* SrGa in Cmcm: DFT (r2SCAN) plasma frequency 2.97 eV, rms Fermi velocity 3.67 ×10⁵ m/s, resistivity times mean free path 22.1 ×10⁻¹⁶ Ω m², lowest plasma frequency 2.27 eV, highest plasma frequency 3.62 eV, resistivity times mean free path along best axis 15.1 ×10⁻¹⁶ Ω m²
* Sr₃Al₂As₃P in C2, -1.2% [100] uniaxial strain: DFT (PBEsol) energy relative to the unstrained cell 0.931 meV/atom, uniaxial stress, positive in tension -0.962 GPa
* Na₃Ni₂SnO₆ in P1̄: r²SCAN+U other spins edge below the valence band top 0.69 eV, other spins edge above the conduction band bottom 1.89 eV
* osbornite (titanium nitride), biaxial ε∥ = -1.2%, (111) plane: LAK volume 9.6 Å³/atom [lab value: unstrained TiN (Fm-3m): volume 9.51 Å³/atom (diffraction)]
* Mg₅RhAu₆ in Immm: DFT (r2SCAN) mean interband ε2 from 800 to 2500 nm 48
* Sn₃Se₂Te in Cmc2₁: PET-OMAD-S (machine-learned potential) (remark: doubtful: it includes the strain energy of another functional's geometry) energy relative to the P-3m1 structure 130.6 meV/atom
* CuMnFeTe₃ in P2₁/m: r²SCAN+rVV10 shear modulus 14.8 GPa, Young's modulus 37.3 GPa, Poisson ratio 0.26, density 6.40 g/cm³, hydrostatic bulk modulus 23.8 GPa, universal anisotropy index 1.2
* α-B2O3 in P3121, +3% uniaxial strain along [0001]: DFT (LDA) (remark: doubtful) hole mass (harmonic mean over directions) 3.640 m_e
* Mn₅Co₆Ga in Cmmm: DFT (r2SCAN) density 8.45 g/cm³, energy above competing phases 53 meV/atom, cohesive energy 4.09 eV/atom, states at Fermi level 0.59 per eV per atom
* Ta₆MoMn₅ in Cmmm: DFT (r2SCAN) interband ε2 (0.5 eV) 17, interband ε2 (0.75 eV) 14, interband ε2 (1 eV) 13, interband ε2 (1.25 eV) 18, interband ε2 (1.5 eV) 28, interband ε2 (2 eV) 36
* Zr₂V₃Ru in R3̄m: DFT (r2SCAN) colour CIELAB (L*) 83, colour CIELAB (a*) 3, colour CIELAB (b*) 3, colour CIELAB (C*) 4
* rock-salt BaTe in Fm-3m: DFT (r2SCAN) formation energy -2.12 eV/atom [lab value: formation enthalpy -269.6 kJ/mol]
* Mg₅S₄Te in I4̄m2, biaxial ε∥ = +1%, (001) plane: SG4 volume 24.3 Å³/atom
* Ti₄Co₃Cu in Pmmm: DFT (r2SCAN) mean Bader basin volume (Ti) 10.2 Å³, mean Bader basin volume (Co) 17.2 Å³, mean Bader basin volume (Cu) 16.7 Å³
* a-Si₉₁O₉ (at.%, ρ = 2.335 g/cm³): r²SCAN+rVV10 (remark: a learned potential made the glass) harmonic heat capacity (100 K) 0.298 J/(g K), harmonic heat capacity (150 K) 0.464 J/(g K), harmonic heat capacity (200 K) 0.586 J/(g K), harmonic heat capacity (250 K) 0.670 J/(g K), harmonic heat capacity (300 K) 0.729 J/(g K), harmonic heat capacity (400 K) 0.800 J/(g K)
* C₁₄H₁₂N₂O₂ in Pc: r²SCAN+rVV10 hole mass (along b) 2.8 m_e, hole mass (normal to the ab plane) 22 m_e
* CuIn₀.₁₂₅Ga₀.₈₇₅Se₂ in I4̄2d, random alloy: hybrid DFT (HSE06) calculated band gap with spin-orbit coupling 1.23 eV, calculated gap bowing 0.16 eV
* PtSe in P4₂/mmc: DFT (LDA) volume 20.8 Å³/atom
* NiPd₆Ga in Cmmm: DFT (r2SCAN) shear modulus 48.4 GPa, Young's modulus 132 GPa, Poisson ratio 0.37, density 11 g/cm³, hydrostatic bulk modulus 168 GPa, universal anisotropy index 1.3
* Sc₃As₂S in P3̄m1: DFT (r2SCAN) (remark: metallic, and in good metals electrons carry most of the heat) electronic thermal conductivity by Wiedemann Franz at 300 K 38 W/(m K), bulk over shear modulus 1.44, longitudinal sound speed 6.35 km/s, transverse sound speed 3.81 km/s, mean sound speed 4.22 km/s, Debye temperature 466 K, minimum lattice thermal conductivity 1.1 W/(m K)
* TlAgCdTe2 in Pnma, (010) surface: r²SCAN+rVV10 surface energy 0.40 J/m2
* Ba₂MnF₆ in I4/mmm: r²SCAN+U bulk over shear modulus 2.40, longitudinal sound speed 4.25 km/s, transverse sound speed 2.20 km/s, mean sound speed 2.46 km/s, Debye temperature 292 K, minimum lattice thermal conductivity 0.77 W/(m K)
* Rh₂VGa in I4/mmm: DFT (r2SCAN) magnetic moment 0.12 μB/atom
* a-Ge₃₄As₂₉Se₃₇ (at.%): r²SCAN with HSE06's shift (remark: a learned potential made the glass; this method failed a lab check: Tauc gap, between like materials) calculated Tauc gap 0.894 eV
* PbSb2O6-type calcium metaantimonate, electrons: HSE06 + spin-orbit coupling highest power factor over relaxation time (300 K) 2.7 ×10¹⁰ W/(m K² s), highest power factor over relaxation time (600 K) 7.4 ×10¹⁰ W/(m K² s), highest power factor over relaxation time (900 K) 13 ×10¹⁰ W/(m K² s)
* Cs₂SiS₃ in C2/m, at T = 300 K: r²SCAN+rVV10 median free path (heat carriers) 9.4 nm, median speed (heat carriers) 1.7 km/s, median lifetime (heat carriers) 5.0 ps
* Y₆MoO₁₂ in R3̄, point defect Moᵢ: hybrid DFT (HSE06) zero phonon line (electron capture at charge +6) 2.11 eV, mean phonon energy (electron capture at charge +6) 72 meV
* Ca2Ni6Cu3Ag in Imm2: DFT (r2SCAN) longest distance from Ca to its first shell of neighbours 3.274 Å
* Cs2MgCdP2 in P-4m2: r²SCAN+rVV10 energy above hull 0.0 meV/atom, cohesive energy 2.62 eV/atom, density 4.49 g/cm³
* La₂MgSnO₆ in R3̄: DFT (r2SCAN) hole mass (in the ab plane) 2.7 m_e, hole mass (along c) 1.4 m_e
* BaCu₂Al in C2/m: HISS calculated band gap 0.00 eV
* Ba₂Pt₄Ga₃Ge in P4̄m2: DFT (r2SCAN) states at the Fermi level 0.53 per eV per atom